DFT results

Compound; Symmetry; Case; Functional; Volume [Å³ per atom]; experimental value
magnesium acetylide; No. 136; -; r²SCAN; 13; -
scandium polonide; No. 194; -; GGA-PBEsol; 27; volume = 26.50 Å³/atom (diffraction)
Co2Ga9Sr; No. 191; -; r²SCAN; 17; -
CoPt12Rh3; No. 123; -; MACE-MPA-0 (machine-learned potential); 15; -
Be3Bi2P4; No. 1; -; r²SCAN+rVV10; 20; -
Ag2Rb2Se4Ti; No. 21; -; GGA-PBEsol; 28; -
Ag2Br8KNb; No. 2; -; r²SCAN+rVV10; 30; -
Ca6S5Se; No. 12; -; r²SCAN; 24; -
BaAuSeF; P4/nmm; -; r²SCAN; 22; -
HfIr2Sc; No. 131; +3.6% uniaxial strain parallel to [100]; CHGNet 0.3.0 (machine-learned potential); 17; -
O8P2RbTa; No. 12; +1% uniaxial strain parallel to [001]; PET-MAD-S 1.6 (machine-learned potential); 16; -
F6NO2P; No. 65; -; SevenNet-0+D3(BJ) (machine-learned potential); 12; -
FeInO5Pt; No. 10; -; r²SCAN+U; 12; -
AgAuCaSeSiTe3; No. 1; -; GGA-PBEsol; 28; -
LaNbO6Pb2; No. 12; -; HSE06; 16; -
PPd2Sr; No. 62; -; r²SCAN; 19; -
Li2TaO3; C2/m; Imm2 order; r²SCAN; 9; -
LaTe3Y; No. 63; -; r²SCAN+rVV10; 34; -
Rb4HfS4; I-42m; -; r²SCAN+rVV10; 43; -
AlTe; R-3m; -; rev-vdW-DF2; 31; -
In2AlN3; P-3m1; -0.8% biaxial strain in the (0001) plane; r²SCAN; 11; -
CaCu8Sn3; No. 156; -; r²SCAN; 15; -
CO3Rb; No. 15; -; r²SCAN; 15; CO3Rb (P21/c): volume = 15.37 Å³/atom (diffraction)
In2NaPaTe4; No. 10; -; r²SCAN+rVV10; 33; -
rhombohedral indium monoselenide; -; (0001)-plane biaxial strain: -3%; PET-OMat-S+D3(BJ) (machine-learned potential); 28; -
A15 GeV3; -; -; MACE-MPA-0 (a learned potential that was trained on PBE), at its own relaxed structure and not DFT's; 13; volume = 13.55 Å³/atom (diffraction)
ordered Ga0.2Al0.8As; No. 119; -; GFN1-xTB (tight binding); 22; -
Sc4BiTe2Se; I4/mmm; -; r²SCAN; 25; -
Cr3S2; I4/mmm; -; rVV10; 14; -
InLaSn6; No. 123; -; r²SCAN; 27; -
S5SeTi3; No. 156; -; HSE06+D3(BJ); 18; -
YNiSb; F-43m; +1.6% biaxial strain in the (001) plane; SCAN; 21; unstrained YNiSb (F-43m): volume = 20.96 Å³/atom (diffraction)